First-principles data

Q: What does the study of doping limits (r2SCAN+rVV10, against HSE06's band edges) give for Mg$_3$Se$_2$Te (Immm)?
A: The lowest Fermi level attainable by p-type doping, referenced to the VBM is -0.31 eV, the n-type doping limit below the conduction band minimum is -0.47 eV and the higher of the two doping limits, each measured into the gap from its band edge is -0.31 eV.

Q: What does r2SCAN give for LaSn$_2$Zn (P4/nmm) (remark: metallic, and in good metals electrons carry most of the heat)?
A: The K/μ is 1.85, the longitudinal speed of sound is 3.79 km/s, the v$_t$ is 2.13 km/s, the Debye sound velocity v$_D$ is 2.37 km/s, the Debye temperature θ$_D$ is 238 K and the minimal lattice thermal conductivity (k$_{min}$) is 0.51 W/(m K).

Q: What does r2SCAN give for Se$_4$Tl$_2$W (C2)?
A: The ΔE$_f$ is -0.44 eV atom⁻¹.

Task: estimate the r2SCAN+rVV10 result for the Cu$_3$LuPt$_2$(10$\bar{1}$1) surface (P6/mmm).
Answer: E$_{surf}$ 2.08 J m-2

Q: What does BLYP give for Ca$_2$MgS$_3$ (P$\bar{3}$m1)?
A: The elastic stiffness c13 is 31.89 GPa, the elastic stiffness c33 is 110.9 GPa, the elastic stiffness c44 is 37.13 GPa, the Poisson's ratio (Voigt–Reuss–Hill average) is 0.243, the polycrystalline longitudinal sound velocity is 6.492 km/s and the polycrystalline transverse sound velocity is 3.784 km/s.

Task: estimate the HSE06 result for cubic double perovskite Ba$_2$O$_6$ScTa.
Answer: crystal density 7.115 g/cm³, average nearest-neighbour interatomic distance 2.190 angstrom, unit cell dimension a 8.227 angstrom and mean distance d$_{avg}$ of the 6 nearest atoms from the Sc site 2.120 angstrom
Measurements on it find a = 8.226 Å (powder, synchrotron X-ray diffraction).

Task: estimate the r2SCAN result for CoPt$_2$Sc$_8$ (C2/m).
Answer: local magnetic moment on Co -1.16 μ_B

Task: estimate the r2SCAN result for LaSr$_8$ (I4/mmm).
Answer: number of electrons outside the atoms per formula unit 0.04

Task: estimate the r2SCAN result for Pd$_2$SiZn (Cmcm).
Answer: bulk modulus K 150 GPa

Q: What does BLYP give for BaPd$_2$Sn (C2/m)?
A: The density of states within about 0.4 eV of the Fermi energy is 0.614 states/eV per atom.

Task: estimate the r2SCAN result for Ag$_2$CdS$_4$Si (I$\bar{4}$2m).
Answer: electron Fröhlich coupling constant 0.589, polaron binding energy for electrons 19 meV, polaron mass for electrons 0.24 m₀, hole Fröhlich parameter α$_h$ 1.42, hole polaron stabilization energy 46 meV and hole polaron effective mass 1.7 m₀

Q: What does r2SCAN+rVV10 give for SbSe$_6$Te$_2$ (C2/m)?
A: The elongation of the equilibrium crystal habit is 1.09, the flatness of the equilibrium crystal habit is 1.87, the percentage area of the main crystallographic form in the equilibrium habit is 44 %, the weighted surface energy γ̄ (Wulff shape) is 0.269 J m-2, the formation energy of a 5 nm nanoparticle is 0.012 eV atom⁻¹ and the sphericity of the equilibrium crystal shape is 0.82.

Task: estimate the the learned potential PET-MAD, at its own relaxed structure and not DFT's result for Hf$_2$O$_6$Si (C2/c).
Answer: MLIP-relaxed volume 10.40 Å³/atom, E$_f$ (MLIP energies, MLIP-relaxed geometries) -3.489 eV atom⁻¹ and machine-learned force field energy above the hull of competing phases at MLFF-optimised geometries 84 meV/atom

Q: What does WC give for C$_4$Nb$_2$TaV (P3m1) (using the TaNb$_2$SiC$_4$ cell parameters)?
A: The calculated band gap is 0.00 eV.

Q: What does r2SCAN give for NiRh$_4$V$_4$ (I4/mmm)?
A: The Bader volume averaged over V sites is 10.7 Å^3, the Bader volume averaged over Ni sites is 11.2 Å^3 and the Bader volume averaged over Rh sites is 16.1 Å^3.

Task: estimate the r2SCAN+D3(BJ) result for the Lu$_\text{Zr}$ defect in 1T-Te$_2$Zr (P$\bar{3}$m1) (1/9 substitution).
Answer: density of states within about 0.4 eV of the Fermi energy 0.210 states/eV per atom

Q: What does HSE06 give for CuPbSm (P6$_3$mc)?
A: The S (undoped, 300 K) is -13 μV/K, the S (undoped, 600 K) is -22 μV/K and the S (undoped, 900 K) is -27 μV/K.

Task: estimate the r2SCAN result for La2CuSi3 (Fmmm).
Answer: small-sphere absorption in water over the 400–700 nm range 14 μm²/μm³ and small-sphere absorption in water over the 700–1350 nm range 4.8 μm²/μm³

Q: What does r2SCAN+rVV10 give for CsKPtSe$_2$ (Imm2)?
A: The ΔE$_f$ is -1.05 eV atom⁻¹.

Q: What does r2SCAN + spin-orbit coupling give for mobile holes (h⁺) in O$_4$SbSc (Cmmm)?
A: The peak thermoelectric power factor per relaxation time at room temperature is 5.3 ×10¹⁰ W/(m K² s), the peak thermoelectric power factor per relaxation time at 600 K is 14 ×10¹⁰ W/(m K² s) and the peak thermoelectric power factor per relaxation time at 900 K is 26 ×10¹⁰ W/(m K² s).

Q: What does HSE06 + spin-orbit coupling give for conduction-band electrons in O$_5$SiSnSr (C2/c)?
A: The peak thermoelectric power factor per relaxation time at room temperature is 2.7 ×10¹⁰ W/(m K² s), the peak thermoelectric power factor per relaxation time at 600 K is 7.4 ×10¹⁰ W/(m K² s) and the peak thermoelectric power factor per relaxation time at 900 K is 13 ×10¹⁰ W/(m K² s).

Q: What does r2SCAN + spin-orbit coupling give for conduction-band electrons in InSbSe (Cm)?
A: The thermopower S with 1e+18 carriers/cm³ at 600 K is -436 μV/K, the thermopower S with 1e+19 carriers/cm³ at 600 K is -247 μV/K, the thermopower S with 1e+20 carriers/cm³ at 600 K is -125 μV/K and the thermopower S with 1e+21 carriers/cm³ at 600 K is -82 μV/K.

Task: estimate the r2SCAN+rVV10 result for ordered InCl$_{0.25}$I$_{0.75}$ (Cmmm).
Answer: calculated widest DOS gap near the Fermi level E$_F$ 0.929 eV and calculated occupied-unoccupied gap 0.929 eV

Q: What does r2SCAN give for IrMnP (Pnma)?
A: The electric field gradient V$_{zz}$ at Mn is -2.56 ×10²¹ V/m², the modulus of the manganese nuclear quadrupole coupling e²Qq/h is 20.4 MHz, the Mn NQR frequency ν$_{NQR}$ (highest line) is 6.12 MHz, the electric field gradient V$_{zz}$ at P is -1.94 ×10²¹ V/m² and the P quadrupolar asymmetry parameter η$_Q$ is 0.83.